Computed values

Formula & Symmetry & System & Method & Remark & Result & measured \\
\hline
tetragonal IrCrSrP$_2$ & No. 119 & - & r2SCAN meta-GGA & - & shear modulus of elasticity 43.3 GPa; Young modulus 112 GPa; Poisson's ratio 0.29; mass density 7.04 g cm⁻³; bulk modulus (K) 83.9 GPa; universal anisotropy 1.2 & - \\
crystalline NbTaC$_2$ on top of hafnium silicate & - & - & r2SCAN with HSE06 band edges & a learned potential made the glass; doubtful & Φ$_{Bp}$ 4.282 eV & - \\
monoclinic BiSn$_2$Co$_3$VTaZr & No. 8 & - & r2SCAN meta-GGA & - & bulk elastic modulus 152 GPa & - \\
Zn4CO & P21 & - & r2SCAN meta-GGA & - & mass density 5.71 g cm⁻³; formation energy with respect to competing phases 101 meV atom⁻¹; E$_{coh}$ per atom 3.17 eV per atom; total density of states (TDOS) at E$_F$ 0.14 per eV per atom & - \\
tetragonal AgPdSrSb$_2$ & No. 119 & - & r2SCAN+rVV10 & - & heat of formation -0.63 eV per atom & - \\
Fe5Co6Si & Immm & - & r2SCAN meta-GGA & - & average partial charge on iron by Bader partitioning 0.32 e; average partial charge on cobalt by Bader partitioning -0.26 e; average partial charge on silicon by Bader partitioning -0.02 e & - \\
rhombohedral SrEu$_2$P$_2$O$_8$ & No. 166 & - & r2SCAN shifted to the HSE06 gap & - & static refractive index n(0) 1.78; clamped-ion dielectric permittivity ε(∞) 3.18; refractive index at a wavelength of 589 nm 1.81; optical birefringence (λ → ∞) 0.016; birefringence (λ = 589 nm) 0.024; constringence 31 & - \\
hexagonal Ga$_3$Sc$_{10}$Te$_3$ & No. 189 & - & r2SCAN meta-GGA & - & average volume per atom 21.7 Å3/atom & - \\
orthorhombic perovskite ZrSrO$_3$ & No. 62 & +1.2% uniaxial strain along [100] & PET-OMAD-S (machine-learned potential) & - & average volume per atom 13.7 Å3/atom & unstrained ZrSrO3 (Pnma): volume 13.79 Å³/atom (diffraction) \\
monoclinic CrBaCl$_4$ & No. 12 & - & r2SCAN+U+rVV10 & - & electron effective mass m$_e$* along the b direction 1.4 m_0 & - \\
LiNbO3-type SnZnO$_3$ & No. 161 & - & SevenNet-0+D3(BJ) (machine-learned potential) & - & average volume per atom 11.5 Å3/atom & - \\
orthorhombic AgHS (110) surface & No. 40 & 4.3 Å film & HSE12s & - & calculated band gap 3.76 eV & - \\
monoclinic Mo$_4$W$_2$Ta (010) surface & No. 8 & 7.9 Å film & PET-OMAD-S (machine-learned potential) & - & surface energy per unit area 3.77 J/m² & - \\
IPbSbSe₂ & C2/m & 6 GPa & GGA-PBEsol & - & electron effective mass 0.20 m_0 & - \\
InGa3PSb3 & P3m1 & - & PET-OMAD-S (machine-learned potential) & - & bulk elastic modulus 50 GPa & - \\
Ruddlesden-Popper Fe$_2$Sr$_3$O$_6$ & No. 139 & - & r2SCAN+U & - & m$_e$* (DOS) 1.2 m_0; effective conduction band density of states (300 K) 3.4e+19 cm^-3; ΔE to next CB (same spin) 0.36 eV; effective mass of a hole (m*$_h$) 1.3 m_0; density of states effective mass of holes 5.7 m_0; hole effective density of states (Nv) at 300 K 3.4e+20 cm^-3 & - \\